First-principles data

With r2SCAN meta-GGA, we obtain for La6Ag5Al (Cmmm) a shear modulus of 17.3 GPa, a Young's modulus of 46.9 GPa, a Poisson ratio of 0.35, a density of 6.96 g/cm³, a hydrostatic bulk modulus of 53.2 GPa and a universal anisotropy index of 0.81. Calculations on cubic HgTe (F4̄3m, #216) with r²SCAN+rVV10 yield an elongation of the equilibrium shape of 1, a flatness of the equilibrium shape of 1, a share of the equilibrium shape on its main form of face of 54 %, a mean surface energy of the equilibrium shape of 0.251 J/m², a formation energy of a 5 nm particle of -0.095 eV per atom and a sphericity of the equilibrium shape of 0.93. With r²SCAN+rVV10, we obtain for C₆H₆AgNO₃S (P2₁/c, #14) an electron effective mass of 2.00 electron masses. Calculations on AsTe₂ (P3̄m1, #164) with r²SCAN+D4 yield a spin polarisation of the current, negative for the minority spin of 0.00 %, a root-mean-square Fermi velocity of 12.66 10⁵ m/s, a plasma frequency along a of 8.76 eV, a plasma frequency along b of 8.76 eV, a plasma frequency along c of 9.95 eV and a lowest plasma frequency of any direction of 8.76 eV. With r²SCAN+rVV10, we obtain for C₁₀H₁₂Br₂O₄ (P2₁/c, #14) an electron mass (along c) of 1.8 m_e and an electron mass (along b) of 6.7 m_e. Calculations on LaGa₂Al₂ (I4/mmm, #139) with r2SCAN meta-GGA yield a field gradient Vzz (La) of 4.29 ×10²¹ V/m², a field gradient's asymmetry (La) of 0.00, a quadrupole coupling size (La) of 21.4 MHz, a highest NQR line (La) of 4.58 MHz, a field gradient Vzz (Ga) of 3.14 ×10²¹ V/m² and a field gradient's asymmetry (Ga) of 0.00. With r2SCAN meta-GGA, we obtain for Ba₂LaZn₆ (P6/mmm, #191) an interband ε2 (0.5 eV) of 67, an interband ε2 (0.75 eV) of 51, an interband ε2 (1 eV) of 42, an interband ε2 (1.25 eV) of 28, an interband ε2 (1.5 eV) of 15 and an interband ε2 (2 eV) of 8.1. With r2SCAN meta-GGA, we obtain for AgCuO₂ (C2/m, #12) a shear modulus of 18.0 GPa, a Young's modulus of 49.5 GPa, a Poisson ratio of 0.37, a density of 7.03 g/cm³, a hydrostatic bulk modulus of 50.3 GPa and a universal anisotropy index of 12. As measured, it has a bulk modulus of 118.2 GPa (high-pressure X-ray powder diffraction to 36 GPa). Calculations on Co₃Ir (Pmmm, #47) with r2SCAN meta-GGA yield a states at the Fermi level per eV per atom of its element (Co 3d) of 0.68 and a states at the Fermi level per eV per atom of its element (Ir 5d) of 0.57. Calculations on NaK₂F₃ (I4/mmm, #139) with DFT-LDA (remark: doubtful) yield a hole mass (harmonic mean over directions) of 3.073 m_e. With r2SCAN meta-GGA, we obtain for CoGe₂ (P4₂/mnm, #136) a volume of 16.5 Å³ per atom. With r²SCAN+rVV10, we obtain for the Ni₃S₂ (101̄1)/CaF₂ (110) interface (remark: this method failed a lab check: work of separation) a work of separation of 0.430 J/m². With r2SCAN meta-GGA, we obtain for LiNbO3-type MgTiO3 (R3c) a refractive indices for light polarised (across c) of 2.203 and a refractive indices for light polarised (along c) of 2.089. Experimentally, MgTiO3 (geikielite, R-3) has a refractive index of 2.31 (single crystal, in the basal plane, natural mineral) and a refractive index of 1.95 (single crystal, along c, natural mineral). Calculations on Sc₂FePd (P4/mmm, #123) with MACE-MPA-0 (machine-learned potential) yield an elastic constant C44 of 44.83 GPa, a Poisson's ratio (Hill average) of 0.314, a longitudinal speed of sound in a polycrystal of 5.274 km/s, a transverse speed of sound in a polycrystal of 2.746 km/s and an elastic Debye temperature of 359.2 K. Calculations on pyrite-type SiP₂ with r2SCAN meta-GGA yield an electron phonon coupling lambda of 0.16, a three lowest branches share of lambda of 18 %, a superconducting temperature of 0.00 K, a superconducting temperature anisotropic of 0.00 K, a Sommerfeld coefficient with phonon enhancement of 0.99 mJ/(K² mol of formula units) and a states of both spins at Fermi level of 0.12 per eV per atom. Calculations on Sn₃B₃O₇F (Pna2₁, #33) with r2SCAN meta-GGA yield a calculated band gap of 3.45 eV.